Calculated properties

crystal & symmetry & case & theory & remark & result & measured \\
\hline
HT-lithium cobalt oxide & - & - & LDA & - & G_iso 97.6 GPa; polycrystalline Young's modulus E 247 GPa; orientation-averaged Poisson's ratio 0.263; elastic stiffness c11 396 GPa; elastic stiffness c12 125 GPa; elastic stiffness c13 84.0 GPa & shear modulus = 80 GPa (pulse-echo ultrasound), Young's modulus = 191 GPa (nanoindentation), Poisson's ratio = 0.24 (pulse-echo ultrasound) \\
La2Mg2Sb3 & C2/m & - & r2SCAN+rVV10 & - & bulk elastic modulus 52 GPa & - \\
Ba1 F5 Mn1 & No. 19 & - & HSE06 & - & maximum magnitude of the atomic-sphere moment μ(Mn) 3.27 μB & - \\
BaSrMg2O8 & C2 & 2 + 2 superlattice & r2SCAN & - & computed band gap 2.82 eV & - \\
LiAc2PdO6 & P21/c & - & r2SCAN & - & Pd 4d electron count per atom (filled states) 7.7; occupied Pd 4d band centre relative to EF -4.32 eV; Ac 6d electron count per atom (filled states) 1.0; occupied Ac 6d band centre relative to EF -2.47 eV; Ac 5f electron count per atom (filled states) 0.4; occupied Ac 5f band centre relative to EF -2.19 eV & - \\
amorphous Zr-Ca (46 at.% Ca, balance Zr) & - & - & r2SCAN & a learned potential made the glass; the alloy has partly unmixed & mass density ρm 3.51 g/cm³ & - \\
CaPdAl & P-62m & - & r2SCAN & - & ρλ along the worst axis 20.6 ×10⁻¹⁶ Ω m² & - \\
H10 K4 Mg3 & No. 139 & - & r2SCAN & - & VB1–VB2 splitting 0.15 eV & - \\
Rh2Pt & P-3m1 & (0001) surface, 6.6 Å film & TM & - & surface energy σ 2.84 J m⁻² & - \\
Ga1 Pt1 Ta6 & No. 200 & - & r2SCAN & - & N(EF) with SOC 1.04 per eV per atom & - \\
Cl6 Ge1 K2 & No. 87 & +3% shear strain between [100] and [001] & PBEsol & - & wavenumber of the lowest-lying optical phonon at the Brillouin zone centre (negative if imaginary) 27.17 cm⁻¹; mean high-frequency relative permittivity 3.058; polarization-averaged long-wavelength refractive index 1.749 & - \\
NbB (111) contact on Th₃P₄ (110) & - & - & r2SCAN+rVV10 with HSE06 band edges & this method failed a lab check: a barrier's change between two metals on one substrate & Schottky barrier Φn -0.22 eV; Schottky barrier Φp 0.77 eV & - \\
As2 Be2 Bi1 Ge2 P1 & No. 5 & - & r2SCAN & - & formation energy -0.12 eV/atom & - \\
copper metasilicate (CuSiO₃) & No. 51 & +3% uniaxial strain along [010] & LC-ωPBE & not the ground state & computed band gap 9.03 eV & unstrained CuSiO3 (dehydrated dioptase, R-3): band gap = 3.52 eV (powder, 300 K, UV-VIS reflectance) \\
Ag1 In3 Pt2 Y3 & No. 189 & - & r2SCAN+rVV10+SOC & - & density of states within about 0.2 eV of the Fermi energy 0.434 states/eV per atom & - \\
C20H17N3 & P21 & - & r2SCAN+rVV10 & - & C 2p electron count per atom (filled states) 2.8; carbon 2p band centre (filled states only, valence band top at zero) -5.31 eV; H 1s electron count per atom (filled states) 0.7; hydrogen 1s band centre (filled states only, valence band top at zero) -5.68 eV; N 2p electron count per atom (filled states) 3.4; nitrogen 2p band centre (filled states only, valence band top at zero) -4.36 eV & - \\
Zr2PdNi3Al2 & P3m1 & - & EAM (force field) & - & V/N 16.2 Å³ per atom & - \\
MgSe (100) on YScO₃ (001) & - & - & r2SCAN+rVV10 & - & separation work 1.12 J m⁻²; smallest cross-interface atomic separation 2.00 Å; interface dipole (ID) 0.16 eV & - \\
Sn7GeAs8Se8 & P2 & - & rVV10 & - & wavenumber of the lowest-lying optical phonon at the Brillouin zone centre (negative if imaginary) 19.74 cm⁻¹ & - \\
rock-salt zinc selenide & - & +2% biaxial strain in the (001) plane & HSE06 & - & density of states within about 0.2 eV of the Fermi energy 0.165 states/eV per atom; mean Fermi speed 3.811 10⁵ m/s; elastic strain energy 6.022 meV per atom; mean biaxial stress (tension positive) 2.393 GPa & - \\
hafnon (hafnium silicate) & - & Hf self-interstitial, in the growth that favours it most & r2SCAN with HSE06 band edges & - & formation energy in the -3 charge state with the Fermi level at the valence band maximum 27.20 eV; formation energy in the -4 charge state with the Fermi level at the valence band maximum 35.22 eV & - \\
As3 Ca2 Rh4 Sb1 & No. 115 & - & r2SCAN & - & interband contribution to ε2 at 0.5 eV 64; interband contribution to ε2 at 0.75 eV 48; interband contribution to ε2 at 1 eV 29; interband contribution to ε2 at 1.25 eV 26; interband contribution to ε2 at 1.5 eV 26; interband contribution to ε2 at 2 eV 11 & - \\
As1 Co1 Ni1 & No. 129 & - & r2SCAN & - & cobalt electric field gradient (Vzz) -2.46 ×10²¹ V/m²; (Vxx − Vyy)/Vzz at the Co site 0.43; magnitude of the Co quadrupole coupling constant 24.9 MHz; highest pure quadrupole resonance frequency of cobalt 5.24 MHz; nickel electric field gradient (Vzz) -1.95 ×10²¹ V/m²; (Vxx − Vyy)/Vzz at the Ni site 0.75 & - \\
Mn5 O12 Ti1 & No. 12 & - & HSE06 & - & optical dielectric constant 6.18; index of refraction 2.49; double refraction 1.067; reflectivity below the band gap 0.182; electronic part of the polarisability (αel) 28.8 Å³ per formula unit & - \\